compound & symmetry & case & functional & remark & result & lab value \\
\hline
rhombohedral Ta2CSb2 & R-3m & atomically thin sheet, 3 layers & rVV10 & doubtful & cleavage energy 0.41 J/m2 & - \\
tetragonal ordered ZnTe0.25Se0.5S0.25 & I-42m & - & r2SCAN + spin-orbit coupling & - & undoped Seebeck coefficient (900 K) -698 μV/K & - \\
K3SmGa3B12S12I & P6322 & - & revTPSS & - & volume 21.2 Å³/atom & volume 21.05 Å³/atom (293 K, diffraction) \\
trigonal Hf3Cd2B4 & P-3m1 & - & DFT (r2SCAN) & - & mean surface energy of the equilibrium shape 1.60 J/m²; share of the equilibrium shape on its main form of face 47 %; flatness of the equilibrium shape 2.14; elongation of the equilibrium shape 1; sphericity of the equilibrium shape 0.84; formation energy of a 5 nm particle -0.528 eV per atom & - \\
tetragonal CaB2C2 & I4/mcm & lithium atom occupying a calcium lattice site, in the growth that favours it most & r2SCAN with HSE06 band edges & - & formation energy with Fermi level in mid gap 2.11 eV & - \\
orthorhombic MoP2 & Cmc21 & - & r2SCAN + spin-orbit coupling & The undoped crystal's own electrons and holes change the coefficient by 10 μV/K or more up to 10²¹ per cm³ at 300 K, up to 10²¹ at 600 K and up to 10²¹ at 900 K, and the second set's often at heavier doping and lower temperature too. Those values, of which some even have their sign reversed, hang on the overlap, and on giving electrons and holes the same relaxation time. r2SCAN can close a real gap. HSE06 gives these bands no gap & undoped conductivity over relaxation time (300 K) 90 ×10¹⁸ per Ω m s; undoped conductivity over relaxation time (600 K) 90 ×10¹⁸ per Ω m s; undoped conductivity over relaxation time (900 K) 92 ×10¹⁸ per Ω m s & - \\
rhombohedral BiInSe3 & R3m & interstitial bismuth & r2SCAN+rVV10 with HSE06 band edges & further charges may be stable & transition level above valence band (+1/-1) 1.18 eV; transition level below conduction band (+1/-1) 0.04 eV & - \\
KYCuBr6 & C2 & - & r2SCAN+rVV10 & - & magnetic moment 0.00 μB/atom & - \\
monoclinic Ca2ZrSi4O12 & P21/m & - & hybrid DFT (HSE06) & - & calculated least direct gap 6.95 eV; calculated band gap with spin-orbit coupling 6.73 eV & - \\
Ca2AgO3 & C2/c & - & r2SCAN with independent particles and HSE06's gap, at long wavelengths & - & long-wave birefringence by independent particles 0.237; long-wave refractive index by independent particles 2.49 & - \\
triclinic PbBiF5 & P1 & - & r2SCAN shifted to the HSE06 gap & - & refractive index at 589 nm (at 60° from a) 1.85; refractive index at 589 nm (at 27° from b) 1.86; refractive index at 589 nm (at 4° from c) 1.88 & - \\
LaIr2SnSb & P4/nmm & - & DFT (r2SCAN) & - & mean interband ε2 from 800 to 2500 nm 31 & - \\
tetragonal Y2MgAu2 & P4/mbm & - & DFT (r2SCAN) & - & states at the Fermi level per eV per atom of its element (Y 4d) 1.43; states at the Fermi level per eV per atom of its element (Au 5d) 0.071 & - \\
Cr(110) on Li2SiO3(100) (lithium metasilicate structure) & - & - & r2SCAN+rVV10 & this method failed a lab check: a work of adhesion's change between two substrates & work of separation 0.77 J/m²; work of adhesion (at most twice the metal's surface energy) 0.77 J/m²; contact angle 139 degrees & - \\
orthorhombic RhGa5 & Cmcm & - & DFT (r2SCAN) & - & interband ε2 (0.5 eV) 61; interband ε2 (0.75 eV) 39; interband ε2 (1 eV) 31; interband ε2 (1.25 eV) 30; interband ε2 (1.5 eV) 31; interband ε2 (2 eV) 25 & - \\
tetragonal CdBeTe2 & I-42d & temperature: 300, mass of: Cd, mass: 24.3 & Boltzmann equation in the hybrid HSE06, with Cd's mass set to 24.3 & - & share of the lattice thermal conductivity that is tunnelling between modes at 300 K by the Boltzmann equation in HSE06, with one element's mass changed 1.00 %; share of the heat-carrying phonons' scattering that is by four-phonon collisions at 300 K by the Boltzmann equation in HSE06, with one element's mass changed 14.0 %; free path beyond which half of the heat is carried at 300 K by the Boltzmann equation in HSE06, with one element's mass changed 109.6 nm; lattice thermal conductivity along a at 300 K by the Boltzmann equation in HSE06, with one element's mass changed 15.20 W/(m K); lattice thermal conductivity along b at 300 K by the Boltzmann equation in HSE06, with one element's mass changed 15.20 W/(m K); lattice thermal conductivity along c at 300 K by the Boltzmann equation in HSE06, with one element's mass changed 12.94 W/(m K) & - \\
cubic Ba2Ca6Pt & Fm-3m & - & DFT (r2SCAN) & - & net spin moment (with spin-orbit coupling) 0.27 μB per formula unit & - \\
orthorhombic NiSi2P3 & Imm2 & (100) face, 3.5 Å film & DFT (r2SCAN) & doubtful & density of states within about 0.2 eV of the Fermi level 0.422 states/eV per atom & - \\
TlCr5Se8 & C2/m & - & DFT (r2SCAN) & - & elastic constant (C11) 90.6 GPa; elastic constant (C12) 29.9 GPa; elastic constant (C13) 34.1 GPa; elastic constant (C22) 122 GPa; elastic constant (C23) 33.3 GPa; elastic constant (C33) 86.6 GPa & - \\
Y2Pd3AuGe4 & P-4m2 & - & DFT (r2SCAN) & - & formation energy -0.73 eV/atom & - \\
tetragonal Zn2PdO4 & P4122 & - & DFT (r2SCAN) & - & elastic constant (C11) 265 GPa; elastic constant (C12) 124 GPa; elastic constant (C13) 146 GPa; elastic constant (C33) 234 GPa; elastic constant (C44) 71.5 GPa; elastic constant (C66) 49.3 GPa & - \\
cubic Sr2TiCrO6 & Fm-3m & - & PBEsol+DMFT & - & largest lasting moment of a d shell in the paramagnet 1.912 μB; largest instantaneous moment of a d shell 2.314 μB & - \\
tetragonal C12H28BrN & I-4 & - & r2SCAN+rVV10 & - & electrons per atom (filled shells, Br 4p) 5.7; band centre from the valence band top (filled shells, Br 4p) -0.08 eV & - \\
monoclinic CaBiCuSe3 & P21/m & - & r2SCAN+rVV10 & - & gap slope with pressure 74.9 meV/GPa; calculated gap slope with log volume -3.84 eV; calculated least direct gap slope with log volume -4.03 eV; hydrostatic bulk modulus 51.3 GPa & - \\
tetragonal Sr2Y2Sn2O & I4/mmm & - & DFT (r2SCAN) & - & shear modulus 37.8 GPa; Young's modulus 91.9 GPa; Poisson ratio 0.22; density 5.10 g/cm³; hydrostatic bulk modulus 52.7 GPa; universal anisotropy index 0.38 & - \\
rhombohedral Pt3AuSn6 & R-3m & - & DFT (r2SCAN) & - & resistivity times mean free path along worst axis 35.7 ×10⁻¹⁶ Ω m² & - \\
orthorhombic UReB4 & Cmmm & - & DFT (r2SCAN) & - & electrons per atom (filled shells, B 2p) 2.3; band centre from the Fermi level (filled shells, B 2p) -5.02 eV & - \\
tetragonal YPO4 & - & - & hybrid DFT (HSE06) & - & calculated least direct gap 8.03 eV; calculated band gap with spin-orbit coupling 7.83 eV & optical gap 8.55 eV (powder, 7 K, exciton peak in VUV luminescence excitation spectrum), band gap 8.1 eV \\
BaCr(AsO4)2 & C2/m & - & r2SCAN+U & - & mean on site force constant (Ba) 77 N/m; mean on site force constant (Cr) 430 N/m; mean on site force constant (As) 737 N/m; mean on site force constant (O) 262 N/m & - \\
tetragonal Ti4O5 & I4/m & indium atom occupying a titanium lattice site, 1 in 16 & DFT (PBEsol) & - & density of states within about 0.4 eV of the Fermi level 0.426 states/eV per atom & - \\
HfZr3O8 & P-1 & electrons & r2SCAN + spin-orbit coupling & - & Seebeck coefficient at 900 K (doping 1e+18 per cm³) -750 μV/K; Seebeck coefficient at 900 K (doping 1e+19 per cm³) -552 μV/K; Seebeck coefficient at 900 K (doping 1e+20 per cm³) -355 μV/K; Seebeck coefficient at 900 K (doping 1e+21 per cm³) -168 μV/K & - \\
tetragonal NaSrRu2O8 & I-4 & - & DFT (r2SCAN) & - & magnetic moment 0.25 μB/atom & - \\